With r2SCAN meta-GGA, we obtain for Ba2AgGa (P21/m) a reflection dip wavelength λ_dip of 420 nm and a reflectance at the dip of 36 %.

With DFT (PBEsol), we obtain for a (0001) thin film of Ge1 Ir1 Zn2 (~8 Å thick, indexed on the ordered crystal's axes, outermost Zn replaced by Cu) a computed band gap E_g of 0.00 eV.

With HSE06 hybrid DFT, we obtain for Cr1 Mn1 O12 V4 (P1) a high-frequency relative permittivity of 4.56, a RI of 2.14, a birefringence magnitude of 0.136, a sub-bandgap reflectance of 0.131 and an optical polarizability of 31.3 Å³ per formula unit.

With r2SCAN meta-GGA, we obtain for O8 Sc1 Si2 Ta1 (I4̄m2) a computed lowest direct energy gap with spin–orbit effects of 4.37 eV.

With r²SCAN+rVV10, we obtain for S1 Se1 Ta4 (P4mm) a total DOS at the Fermi energy calculated with SOC of 0.51 per eV per atom.

With r²SCAN+rVV10 with HSE06 band edges, we obtain for a film of CoPt(001) [P4/mmm] on AlInP₂(001) [P4̄m2] [zincblende (100)] (remark: this method failed a lab check: a barrier's change between two metals on one substrate) a Schottky barrier height for electrons of 0.93 eV and a Schottky barrier height for holes of 1.25 eV.

Calculations on Ca4 F10 Mg1 (I4/m) with r2SCAN meta-GGA yield a V/N of 12.7 Å^3/atom.

With r2SCAN meta-GGA, we obtain for Au1 Ga1 Hf1 (F4̄3m) a Hf root mean square displacement (1D RMSD) at 298 K of 0.068 angstrom, an Au root mean square displacement (1D RMSD) at 298 K of 0.070 angstrom and a Ga root mean square displacement (1D RMSD) at 298 K of 0.077 angstrom.

With r²SCAN+rVV10, we obtain for C₆H₈CdI₂N₄ (C2/c) an average Bader volume of Cd of 17.2 Å3, an average Bader volume of C of 11.8 Å3, an average Bader volume of N of 13.1 Å3, an average Bader volume of H of 5.9 Å3 and an average Bader volume of I of 47.2 Å3.

Calculations on the La1 Mg2 N4 Nb1 (010) surface (Pmn2₁) (outermost layer Mg₂N₂, subsurface N) with r2SCAN meta-GGA yield a filled surface-state level above E_v of 0.41 eV, an unoccupied surface-state position below the conduction band edge of 0.17 eV and an isotropic surface stress f (tensile positive) of -0.5 N/m.

Calculations on Fe1 Sb3 Ti2 (P6₃/mmc) with r2SCAN meta-GGA yield a mass density of 6.79 g/cm³, an E_coh of 3.95 eV per atom and a Fermi-level density of states of 0.504 per eV per atom.

Calculations on Be2 Cl8 Cs3 Na1 (P3̄m1) with r²SCAN+rVV10 yield a ⟨q_Bader⟩(Cs) of 0.88 e, a ⟨q_Bader⟩(Na) of 0.88 e, a ⟨q_Bader⟩(Be) of 1.73 e and a ⟨q_Bader⟩(Cl) of -0.87 e.

Calculations on Cu3 Mg2 Pd4 (C2/m) with r2SCAN meta-GGA yield an optical reflectivity R at 450 nm of 55 %, an optical reflectivity R at 550 nm of 59 %, an optical reflectivity R at 633 nm of 62 % and an optical reflectivity R at 650 nm of 63 %.

With r²SCAN + spin-orbit coupling, we obtain for valence-band holes in orthorhombic NaBF₄ (remark: The holes are so heavy that they may hop rather than move in bands, which the calculation assumes) a thermopower at room temperature for a doping level of 1e+18 cm⁻³ of 826 uV/K, a thermopower at room temperature for a doping level of 1e+19 cm⁻³ of 627 uV/K, a thermopower at room temperature for a doping level of 1e+20 cm⁻³ of 430 uV/K and a thermopower at room temperature for a doping level of 1e+21 cm⁻³ of 238 uV/K.

With r2SCAN meta-GGA, we obtain for Fe4Ni15Ge (P4/mmm) a number of 4p electrons per germanium atom in filled states of 3.2 and a centre of gravity of the occupied Ge 4p states with respect to the Fermi energy of -5.03 eV.

Calculations on H1 Rb1 S1 (P2₁/m) ((010) biaxial strain, ε = -1.5%) with DFT (PBEsol) yield a strain energy per atom of 0.778 meV per atom and a mean in-plane stress (negative in compression) of -0.325 GPa.

With r²SCAN+rVV10, we obtain for Sb1 Te1 Th2 (Fm3̄m) a magnetic moment per atom of 0.00 Bohr magnetons per atom.

Calculations on the K/BeTe(001) contact with r²SCAN with HSE06 band edges (remark: this method failed a lab check: a barrier's change between two contacts on one III–V crystal; this method failed a lab check: a barrier's change between two nitrides or other such compounds on Si or Ge) yield a Schottky barrier height for electrons of 2.15 eV and a Schottky barrier height for holes of 0.255 eV.

With BEEF-vdW, we obtain for Ga5AlN4Sb2 (P3m1) a V/N of 17.4 Å^3/atom.

With OFR2, we obtain for K5LiSb2 (R-3m) an electron effective mass m* of 0.16 mₑ.

Calculations on HfZrRh2Sb2 (R3m) with r2SCAN meta-GGA yield a highest LO frequency of the IR-active modes of 243 cm^-1.

Calculations on M'-GdTaO₄ with r2SCAN meta-GGA yield a magnetic moment per atom of 0.00 Bohr magnetons per atom. Experimentally, GdTaO4 (C2/c) has a saturation moment per atom of 1.147 μB (powder, saturating magnetisation at 2 K and 9 T).

With OFR2, we obtain for C5 Mo1 Si3 Ti1 (P3m1) a D(E) averaged from about 0.2 eV below to about 0.2 eV above E_F of 0.317 states/eV per atom.

Calculations on GaSi23 (Pm-3n) with r2SCAN meta-GGA yield a shear elastic modulus of 50.4 GPa, a Young's modulus of 126 GPa, a Poisson ratio (ν) of 0.25, a mass density of 2.25 g/cm³, a K of 82.9 GPa and an A_U of 0.03.